Nb2O2F3 [C2/c]
functional: r²SCAN
remark: the magnetic order is undecided
net moment: 0.00 μB per atom

SrNi4In [F-43m]
functional: r²SCAN
net moment: 0.14 μB per atom

ZrNbVN3 [Imm2], -2.4% (001) biaxial strain
functional: rSCAN
net moment: 0.24 μB per atom

HfFeHg4 [F-43m]
functional: LDA
net moment: 0.32 μB per atom

GdHSe [P-6m2]
functional: r²SCAN
net moment: 0.00 μB per atom

KMnP4O12 [C2/m]
functional: r2SCAN+U
net moment: 0.00 μB per atom

full-Heusler Co2FeSi
functional: PBEsol+SOC
net moment: 1.30 μB per atom
experimental value: saturation moment per atom = 1.492 μB (L2_1 Heusler, 5 K, SQUID magnetometry)

MnRh4Zn2Ge [P4/mmm]
functional: r²SCAN
net moment: 0.00 μB per atom

FeIr2 [P-3m1], ↑↑ spin arrangement
functional: r²SCAN
net moment: 1.00 μB per atom

C12H18Co3N4O18 [P-1]
functional: r2SCAN+U+rVV10
net moment: 0.05 μB per atom

Sr6Co3FeO12 [C2]
functional: r2SCAN+U
net moment: 0.59 μB per atom

SrAg2SiSe4 [I222]
functional: r2SCAN+rVV10
net moment: 0.00 μB per atom